O6OsTi2 (space group Pbcn, no. 60) | r2SCAN | V/N 10.4 Å^3/atom
CuPS3 (space group C2/m, no. 12), ordered, space group C2/m, 57% unlike pairs | PBEsol | V/N 20.3 Å^3/atom
Cr9Hf2Sc (space group R-3m, no. 166) | MACE-MPA-0 (machine-learned potential) | V/N 14.4 Å^3/atom
AsAuBi (space group P2_13, no. 198) | PBEsol | V/N 23.5 Å^3/atom
TaNbS4 (space group P-3m1), 2 + 2 superlattice | HSE06+D3(BJ) | V/N 17.8 Å^3/atom
Al6Ga5Li11Mg2O24 (space group C2/m, no. 12) | r2SCAN0 | V/N 8.3 Å^3/atom
Au3Rh2Ti3 (space group P-62m, no. 189) | r2SCAN | V/N 16.1 Å^3/atom
C3Sc2Y2 (space group C2/m, no. 12) | r2SCAN | V/N 17.7 Å^3/atom
Au5Ga2Sb2 (space group P-1, no. 2) | r2SCAN | V/N 20.6 Å^3/atom
Cu2C4N2H4IBr (space group P1) | rVV10 | V/N 14.4 Å^3/atom
MnRuV (space group I4mm, no. 107) | r2SCAN | V/N 13.7 Å^3/atom
Ba2PbO3 (space group P-1) | HSE06 | V/N 22.8 Å^3/atom
GeMg2SiSr2 (space group P4mm, no. 99) | r2SCAN | V/N 26.0 Å^3/atom
Mg3Cd3Se5Te (space group P3m1) | PET-OMat-S (machine-learned potential) | V/N 29.4 Å^3/atom
ordered In0.25Ga0.75Se (space group P6_3mc, no. 186) | r2SCAN+rVV10 | V/N 25.7 Å^3/atom
Cd3NiPdPtZr3 (space group P-62m, no. 189) | MACE-MPA-0 (machine-learned potential) | V/N 19.0 Å^3/atom
AlBa2NbO6 (space group Fm-3m, no. 225), at 1.5 GPa | PET-MAD-S 1.6 (machine-learned potential) | V/N 12.6 Å^3/atom
Cl6NbRb2 (space group I4/mmm, no. 139) | r2SCAN+rVV10 | V/N 27.4 Å^3/atom
CoMn7 (space group Fm-3m, no. 225) | r2SCAN (remark: not the ground state; doubtful) | V/N 10.4 Å^3/atom
SmScO3 (space group Pnma) | PET-OMat-S (machine-learned potential) | V/N 13.0 Å^3/atom; vs measured: volume = 12.70 Å³/atom (diffraction)
TiNb7 (space group P4/mmm) | SevenNet-l3i5 (machine-learned potential) | V/N 18.1 Å^3/atom
Hf2TiC2 (space group R-3m) | optB88-vdW | V/N 14.0 Å^3/atom
PuNi3-type Ni3Pr | r2SCAN | V/N 15.0 Å^3/atom
In5Lu6O18Sb (space group Cm, no. 8) | r2SCANh | V/N 13.6 Å^3/atom